zinc-blende ZnS (F-43m), Al on Zn's site next to a vacancy of S / DFT (r2SCAN) / E_bind (Al_Zn^• + V_S^•• → (Al_Zn-V_S)^•••, positive = bound) -1.51 eV / E_bind (Al_Zn^• + V_S^× → (Al_Zn-V_S)^•, positive = bound) -0.25 eV / E_bind (Al_Zn^• + V_S′′ → (Al_Zn-V_S)′, positive = bound) 0.83 eV
wurtzite CdSe (P63mc, hexagonal) / PET-OMAD-S (machine-learned potential) / Tr(κL)/3 at 300 K 7.801 W/mK / lattice thermal conductivity κ⊥ (normal to c) at 300 K 7.232 W/mK / κL along the c axis at 300 K 8.940 W/mK / average κL at 300 K (isotopically pure) 8.015 W/mK; vs expt.: thermal conductivity 9 W/(m K) (295 K), thermal conductivity 6.2 W/(m K) (hexagonal, point group 6mm, single crystal, in the basal plane, 293 K), thermal conductivity 6.9 W/(m K) (hexagonal, single crystal, along c, undoped)
orthorhombic KTlGeCl5Br (Imm2, orthorhombic), same cell size and shape as RbTlGeCl5Br / DFT (r2SCAN) / calculated smallest direct gap 1.999 eV
Sr3As4 (Fdd2), Ge on As's site, site 16b at 0.09 0.5 0.0 / r2SCAN+rVV10 with HSE06 band edges / acceptor ionization energy (0/-1) 0.61 eV / Ec − ε(0/-1) 0.54 eV
Ti4Ta4CrMo (P-1) / PET-MAD-S 1.6 (machine-learned potential) / volume per atom 17 A^3/atom
hexagonal Pd2ZrAl (P63/mmc, hexagonal) / DFT (r2SCAN) / volume per atom 17 A^3/atom
trigonal Ag3HfRh8 (P3m1, trigonal) / BEEF-vdW / DOS within ~0.4 eV of EF 1.084 states/eV per atom
orthorhombic Sc3B5O12 (Pmna, orthorhombic) / DFT (r2SCAN) / ΔE_hull 0.0 meV/atom / E_coh per atom 6.96 eV per atom / density ρ 3.76 g/cm3
Mg3Zn4Ga4 (Immm) / DFT (r2SCAN) / electronic DOS at the Fermi energy 0.25 per eV per atom
rhombohedral SrCa2Mg2Ga2(11-20) slab (R-3m, rhombohedral), t_film = 4.8 Å / hybrid DFT (HSE06) (remark: doubtful: it includes the strain energy of another functional's geometry) / specific surface energy 0.6 J/m^2
Cr1.5Ti0.5AlC (P63/mmc, hexagonal), random mixed crystal / DFT (r2SCAN) / volume per atom 12 A^3/atom
triclinic C13H15NO5 (P-1, triclinic) / r2SCAN+rVV10 / hole effective mass mh* at 2° to the [1−10] axis 5.1 m_e / hole effective mass mh* at 11° from the (001) normal 17 m_e